Mn
Electron affinity: no stable anion